We ran PBE0 on rock-salt SrSe (Fm-3m) (at 6 GPa) and found that its theoretical E_g (direct) is 4.511 eV. When SrSe (NaCl type, Fm-3m) at ambient pressure is measured, the smallest direct gap is 4.47 eV (single crystal, 2 K, direct gap at X point).
When CdSn2ZnO4 (P4mm) (at 3 GPa) is calculated with HSE06@PBE, the theoretical E_g (direct) is 1.685 eV.
When the (010) surface of AlInGa4As6 (Cm) (12.2 Å film) is calculated with DFT-LDA, the theoretical E_g (direct) is 1.137 eV.
When Cu2O (Pn-3m) (+3% uniaxial strain along [111], other dimensions held) is calculated with PBE+U, the theoretical E_g (direct) is 0.717 eV. As measured, unstrained Cu2O (Pn-3m) has a band gap of 2.1 eV (298 K).
We ran GLLB-SC on MgZnSSe (Pmm2, No. 25) (+2.4% biaxial strain in the (010) plane, other dimensions held) and found that its theoretical E_g (direct) is 3.499 eV.
We ran GW (G₀W₀@PBEsol) on antifluorite Li2Se (Fm-3m) (+1.5% biaxial strain in the (001) plane, other dimensions held) and found that its theoretical E_g (direct) is 4.859 eV.
When B1 CaSe (-2% biaxial strain in the (001) plane) is calculated with GW (G₀W₀@PBE), the theoretical E_g (direct) is 4.488 eV. As measured, unstrained CaSe (NaCl type, Fm-3m) has a smallest direct gap of 4.9 eV (single crystal, 2 K, direct gap at X point).
We ran DFT-LDA on HfPtS₂Se₂ (Pm, No. 6) and found that its theoretical E_g (direct) is 0.633 eV.
When cubic CdTe (-1% biaxial strain in the (001) plane) is calculated with GW (G₀W₀@PBEsol), the theoretical E_g (direct) is 1.332 eV. In experiments on unstrained CdTe (zincblende, F-43m), the band gap is 1.49 eV (single crystal, spectroscopic ellipsometry).
When stishovite (SiO2) (P42/mnm) (at 5 GPa) is calculated with GW (G₀W₀@PBE), the theoretical E_g (direct) is 8.238 eV. As measured, SiO2 (P42/mnm) at ambient pressure has an optical gap of 8.75 eV (single crystal, 290 K, optical absorption threshold).
When ordered Ge₀.₅Sn₀.₅C (P4̄m2, No. 115) is calculated with HSE06@PBE, the theoretical E_g (direct) is 2.318 eV.
We ran GW (G₀W₀@PBE) on the cesium gold telluride CsAu₃Te₂ (P3̄m1, No. 164) and found that its theoretical E_g (direct) is 2.983 eV.
We ran revPBE on ZnSnPAs (I212121) and found that its theoretical E_g (direct) is 0.460 eV.
When ordered Sn₀.₅Ge₀.₅N (Ima2, No. 46) (+3% biaxial strain in the (010) plane, other dimensions held) is calculated with PBE0@PBE, the theoretical E_g (direct) is 2.972 eV.
We ran DFT (PBE) on Zn3InGaO6 (R3m) (-1.5% uniaxial strain along [0001]) and found that its theoretical E_g (direct) is 0.995 eV.
When ordered Ga₀.₅Al₀.₅N (R3̄m, No. 166) is calculated with r2SCAN meta-GGA, the theoretical E_g (direct) is 3.542 eV.
We ran HSE06 hybrid DFT on ordered Cd₀.₁₂₅Zn₀.₈₇₅O (Amm2, No. 38) and found that its theoretical E_g (direct) is 2.109 eV.
When the lithium iodide LiI (Fm3̄m, No. 225) is calculated with PBE+D3, the theoretical E_g (direct) is 4.362 eV. Experimentally, LiI (Fm-3m) has a band gap of 6.1 eV (rock salt, mostly low-temperature values).
When ordered PbTe₀.₅S₀.₅ (R3̄m, No. 166) is calculated with vdW-DF-cx, the theoretical E_g (direct) is 0.621 eV.
We ran HSE06@PBE on the barium lanthanum silver sulfide Ba₂LaAg₅S₆ (C2/m, No. 12) (-2.4% biaxial strain in the (001) plane) and found that its theoretical E_g (direct) is 2.439 eV.
We ran optB88-vdW on fluorite-type HgF₂ and found that its theoretical E_g (direct) is 0.913 eV.
We ran DFT (PBE) on AlBAs₂ (R3m, No. 160) (+1.6% biaxial strain in the (0001) plane) and found that its theoretical E_g (direct) is 0.431 eV.
When cubic perovskite CsCaF₃ is calculated with HSE06@PBE, the theoretical E_g (direct) is 9.377 eV.
We ran PBE0 on ordered Ga₀.₅Al₀.₅As (P3m1, No. 156) (+3.6% uniaxial strain along [0001], other dimensions held) and found that its theoretical E_g (direct) is 1.969 eV.